crystal, symmetry, functional, result, measured
alpha-BiI, -, HSE06, calculated least direct gap 1.17 eV, "band gap = 0.17 eV (roughly, a direct gap, at 80 K, by angle-resolved photoemission, on a single crystal)"
LuAlO3, Pnma, HSE06, calculated least direct gap 7.74 eV; density 8.36 g/cm³; energy above competing phases 15 meV/atom, "density = 8.34 g/cm³ (perovskite, single crystal)"